* CoPt5 [P-62m]: DFT-LDA (remark: doubtful: it includes the strain energy of another functional's geometry) energy of formation 0.06 eV per atom
* RhSeF [P3m1], at 600 kelvin: r²SCAN+rVV10 frequency below which heat is carried in 100 nm grains (50%) 87 cm-1, frequency below which heat is carried in 100 nm grains (90%) 139 cm-1
* Sr2P [R-3m], (10-11) facet, d_slab = 11.2 Å: GGA-PBEsol density of states within about 0.2 eV of the Fermi level 0.542 states/eV per atom
* NaAu3VTe4 [P-43m]: rMS-RPBEl energy of formation -0.29 eV per atom
* Fe4Pt [R-3m], double counting: fixed, bands: pbesol, kelvin: 600: PBEsol+DMFT at 600 K with a fixed double counting, paramagnetic paramagnet's gap by DMFT 0.0 eV, paramagnet's largest lasting local moment along one axis by DMFT 2.37 μB, largest instantaneous local moment along one axis by DMFT 2.66 μB
* Bi2FeF8 [C2/m]: HSE06 hybrid DFT calculated band gap 3.12 eV
* BaCa4Rh2 [Ima2]: r2SCAN meta-GGA field gradient Vzz (Ba) 4.97 ×10²¹ V/m², field gradient's asymmetry (Ba) 0.18, quadrupole coupling size (Ba) 28.4 MHz, highest NQR line (Ba) 14.3 MHz
* D019 Fe3Sn [P63/mmc], (0001) facet, Fe3Sn termination above Fe3Sn: r2SCAN meta-GGA surface energy 1.51 J/m²
* LaMn2Ni3 [P6/mmm], (30-31) surface: r2SCAN meta-GGA work function 3.51 eV
* Ag2CdSnTe2Se2 [Fmm2], (010) facet, CdSnSe2 termination above Ag2Te2: r²SCAN+rVV10 work function 5.30 eV
* NaAu2Zn3 [P6/mmm]: r2SCAN meta-GGA density 9.22 g/cm³, energy above competing phases 44 meV/atom, cohesive energy 2.31 eV/atom, states at Fermi level 0.29 per eV per atom
* PbSnS2 [P21/m]: r²SCAN+rVV10 bulk modulus 35 GPa
* La6BiAs2Se3 [C2/m]: r²SCAN+rVV10 band centre from the Fermi level (filled shells, Se 4p) -4.27 eV
* SrNiSeO6 [P312], lattice parameters set to SrNiTeO6 values: HSE06 hybrid DFT calculated band gap 2.82 eV
* GaIrO4 [P21/c]: r2SCAN meta-GGA energy of formation -1.35 eV per atom
* Hf2O3Se [P21]: DD-r²SCANH with spin-orbit coupling calculated band gap 4.08 eV
* monoclinic samarium(III) oxide: revTPSS energy of formation -3.42 eV per atom [experiment: formation enthalpy -1823 kJ/mol (powder, 298.15 K, assessed combustion and solution calorimetry)]
* Sc3Pt2Au [P4/mmm]: r2SCAN meta-GGA interband ε2 (0.5 eV) 42, interband ε2 (0.75 eV) 23, interband ε2 (1 eV) 13, interband ε2 (1.25 eV) 8.7, interband ε2 (1.5 eV) 6.3, interband ε2 (2 eV) 5.2
* La2CdCuSi2 [P-6m2]: GGA-PBEsol volume 22.4 Å³ per atom
* triclinic CaSi2O5: r²SCAN shifted to the HSE06 gap refractive index at long wavelengths 1.71, electronic permittivity 2.93, refractive index at 589 nm 1.72, birefringence at long wavelengths 0.034, birefringence at 589 nm 0.035, Abbe number 78
* BaMg2(PO4)2 [P-3]: r²SCAN shifted to the HSE06 gap refractive index at 589 nm (across c) 1.54, refractive index at 589 nm (along c) 1.55
* V5Mn4P4 [I4/m]: r2SCAN meta-GGA mean Bader charge (V) 0.99 e, mean Bader charge (Mn) 0.28 e, mean Bader charge (P) -1.52 e
* K3PrAc2Se6 [C2/m]: r²SCAN+rVV10 electron density of states mass 1.1 m_e, effective density of conduction states at 300 K 2.9e+19 per cm³, distance to the next conduction band 0.36 eV, hole mass 1.5 m_e, hole density of states mass 2.0 m_e, effective density of valence states at 300 K 7e+19 per cm³
* hafnium disulphide (HfS2) [R-3m]: r²SCAN+rVV10 calculated layer band gap 1.63 eV, calculated layer least direct gap 2.40 eV, calculated layer band gap with spin-orbit coupling 1.57 eV
* CsYbTe4 [P4/nbm]: r²SCAN+rVV10 nearest neighbours (Te–Te) 2.79 Å, nearest neighbours (Yb–Te) 3.21 Å, nearest neighbours (Cs–Te) 3.90 Å
* Y8RuPd2 [C2/m]: r2SCAN meta-GGA quadrupole coupling size (Pd) 134 MHz, highest NQR line (Pd) 39.4 MHz
* RbTiO(NO3)3 [P21]: HSE06 hybrid DFT calculated band gap 4.17 eV
* Mo5Co [Cmmm]: PBEsol+DMFT largest lasting moment of a d shell in the paramagnet 1.045 μB, largest instantaneous moment of a d shell 1.764 μB, mass enhancement of the quasiparticles 2.048
* AlB2P3 [P3m1], uniaxially strained by +1.5% along [0001]: HSE06 hybrid DFT mean transverse strain -0.235 %
* 1T-tin(IV) selenide, at p = 1 GPa: DFT-LDA (remark: doubtful: the gap is so narrow that the bands may be crossed or inverted) calculated smallest direct gap 0.626 eV [experiment: SnSe2 (CdI2 type (C6), P-3m1) at ambient pressure: smallest direct gap 1.62 eV (direct transition, optical absorption)]
* Ni3Ag2Cu2 [C2/m]: HSE06 hybrid DFT (remark: doubtful: it relaxed to a cell whose proportions differ from the given one's by over 8%) calculated band gap 0.00 eV
* Ca3MoN4 [Pmn21]: r2SCAN meta-GGA elastic constant (C44) 58.7 GPa, elastic constant (C55) 62.3 GPa, elastic constant (C66) 12.9 GPa